Simulation summary

Within DFT-PBEsol, Bi1 Ni2 Sn1 [P3̄m1, trigonal] (4/4 SL) is found to have a N(E) within ~0.4 eV of EF of 0.549 states/eV per atom. Within PET-OMAD-S (machine-learned potential), L12 ScGa₃ is found to have a polycrystalline shear modulus in the Voigt-Reuss-Hill approximation of 38.99 GPa, a VRH Young's modulus of 100.2 GPa, an elastic stiffness coefficient c11 of 134.2 GPa, an elastic stiffness coefficient c12 of 49.60 GPa, an elastic stiffness coefficient c44 of 36.92 GPa and a Poisson's ratio (Hill) of 0.285. The (101̄0) surface of K1 Mg1 Sb1 [P6₃mc, hexagonal] (8.3 Å slab) was studied in PBE+D3(BJ), where its surface electron affinity equals 1.87 eV. KAgFe2Te4 [P2] was studied in DFT-r2SCAN, where its calculated density equals 4.81 g/cm3, its E_compound − E_competing phases equals 44 meV/atom and its energy of cohesion equals 3.09 eV atom⁻¹. Within PET-OMAD-S+D3(BJ) (machine-learned potential), Mo1 S2 Te2 W1 [Cm, monoclinic] (remark: without LO-TO splitting) is found to have an ω_max(Γ) of 403 1/cm. Ba2 O7 Ru2 [C2, monoclinic] was studied in a study of an altermagnet's splitting in HSE06 (with r2SCAN's k-mesh correction), where its mean AM spin splitting at the HSE06 level equals 0.045 eV. Within DFT-PBEsol, Hf2TiC2N [P-3m1] is found to have an E_form of -1.30 eV atom⁻¹. Within PBE force theorem, mean field, pyrophanite (MnTiO₃) [R3̄, rhombohedral] (transition: Néel) is found to have a mean-field Néel temperature from the magnetic force theorem of 230 K. Within DFT-r2SCAN, Tl4Nb2O7 [P-3m1] is found to have a theoretical min. direct gap of 3.18 eV. Within DFT-HSE06, YAgSn2Se4 [Cmmm] is found to have a theoretical bandgap energy of 0.00 eV. CaZnSi [P-6m2] was studied in DFT-r2SCAN, where its calculated density equals 3.46 g/cm3, its E_compound − E_competing phases equals 41 meV/atom, its energy of cohesion equals 3.23 eV atom⁻¹ and its density of states at the Fermi energy equals 0.36 per eV per atom. Within r2SCAN+rVV10, Ga4 P4 S13 Se3 [P1, triclinic] is found to have a calculated density of 3.08 g/cm3 and an E_compound − E_competing phases of 10 meV/atom. Within DFT-PBEsol, beta-FeB is found to have a theoretical bandgap energy of 0.00 eV. Experimentally, it has a band gap of 0 eV (a metal, no gap). Al1 Na1 S6 Si2 [Cc, monoclinic] (temperature: 300) was studied in DFT-r2SCAN, where its max. principal κL (300 K, BTE, r2SCAN) equals 1.53 W/(m·K), its mean κ_lat at room temperature with no phonon–isotope scattering (r2SCAN phonon BTE) equals 1.21 W/(m·K), its four-phonon scattering fraction for heat-carrying modes at room temperature from the Boltzmann transport equation with r2SCAN equals 16 % and its MFP below which phonons contribute 50% of κ_lat at room temperature (r²SCAN, BTE) equals 20.7 nm. Within our DFT code (r2SCAN), a crystal of WSe₂ with niobium doping of 10^19.83 per cm³, thermally annealed at 425 °C following 900 °C growth at anion share 0.3 under hydrogen at 10^−3.5 bar (remark: in holes, at the solubility limit) is found to have a doping limit in cm⁻³ (log10) of 20.95. Ba3 S4 Sn1 [R3m, rhombohedral] was studied in DFT-r2SCAN, where its electronic part of the relative permittivity at the r²SCAN level equals 5.37. KTiS2 [P-3m1] was studied in WC, where its E_form equals -1.57 eV atom⁻¹. Nb1 P1 [P6̄m2, hexagonal] was studied in DFT-r2SCAN (remark: doubtful), where its electrical resistivity at 300 K equals 23.3 micro-ohm cm. Experimentally, Nb1 P1 (non-centrosymmetric tetragonal, I41md) has a resistivity of 33 μΩ cm (single crystal, 300 K, electrical transport). β-CrO(OH) [Pmn2₁, orthorhombic] was studied in r2SCAN+U, where its current spin polarization P (maximized over direction) equals 0.0 %, its maximum altermagnetic splitting ΔE_max equals 0.00 eV, its average AM spin splitting equals 0.000 eV and its altermagnetic (AM) stabilisation energy ΔE = min(E_non-AM) − min(EAM) equals -18.6 meV per magnetic atom. post-anneal Si (20 nm layer with [As] = 1×10²¹ cm⁻³, substrate [B] = 1×10¹⁸ cm⁻³, T = 1250 °C, t = 0.02 s) was studied in VASP (r2SCAN) with the Fermi model, where its dopant drive-in equals 10.2 nm, its Rs equals 266 Ω/sq, its junction slope equals 1.31 nm/decade and its active surface doping concentration equals 19.3 10¹⁹ cm⁻³. Within optB88-vdW, L12 ZnPt₃ is found to have an average volume per atom of 15.3 Å³ per atom. As measured, it has a volume of 14.75 Å³/atom (diffraction). Within PBE+D3(BJ), P-AuBr (+1.6% biaxial strain parallel to (001)) is found to have a strain-induced change in total energy of 0.993 meV/atom and a ⟨σ∥⟩ (tension positive) of 0.365 GPa. Sr2RhH2 [I4/mmm] was studied in DFT-PBEsol, where its net magnetic moment μ equals 0.00 μ_B/atom. MgZnSe2 [R-3m] was studied in DFT-PBEsol (remark: doubtful: the gap is so narrow that the bands may be inverted), where its me* equals 0.22 m_e. EuAl2Ge2 [P-3m1] was studied in r2SCAN+rVV10 (remark: the magnetic order is undecided), where its largest local moment equals 6.78 μ_B, its saturation magnetic polarisation Js equals 0.74 T, its absolute DOS spin polarization at EF equals 72 % and its magnetic energy difference ΔE = E_other − EFM (lowest-energy other order) equals 1 meV per magnetic atom. As measured, it has a saturation moment per atom of 1.4 μB (trigonal CaAl2Si2-type, single crystal, 2 K, isothermal magnetization). C1 F2 N1 Y3 [R3̄m, rhombohedral] was studied in DFT-r2SCAN, where its calculated density equals 5.31 g/cm3, its E_compound − E_competing phases equals 38 meV/atom and its energy of cohesion equals 6.24 eV atom⁻¹. Within vdW-DF3-opt2, YOCl [R-3m] is found to have a net magnetic moment μ of 0.00 μ_B/atom. orthorhombic LuFeO₃ [Pnma, orthorhombic] was studied in a study of an altermagnet's splitting in HSE06 (with r2SCAN+U's k-mesh correction) (remark: from a coarse k-mesh), where its mean AM spin splitting at the HSE06 level equals 0.022 eV. As3 Li3 Mn2 Ni1 [P4/nmm, tetragonal] (transition: Néel) was studied in PBE force theorem, where its Curie–Weiss temperature from the magnetic force theorem equals -2454 K, its magnon bandwidth from the magnetic force theorem equals 162 meV and its spin-wave velocity (magnetic force theorem) equals 39.0 km s⁻¹. Within rev-vdW-DF2, Cl2 O2 S1 [Fdd2, orthorhombic] is found to have a theoretical bandgap energy of 3.51 eV. complex of magnesium and an adjacent fourfold-coordinated vacancy in HfO₂ with Δμ(O) set to −3 eV was studied in VASP (PBEsol, Makov-Payne), where its thermal ionisation energy of the first trapped electron equals 1.08 eV, its relaxation energy for the first trapped electron equals 1.09 eV and its effective correlation energy U equals 0.394 eV. CsCoHfO4 [Imm2] was studied in PBE+U, where its lattice parameter a equals 6.158 Å, its unit-cell parameter b equals 9.376 Å and its c-axis lattice parameter equals 10.42 Å.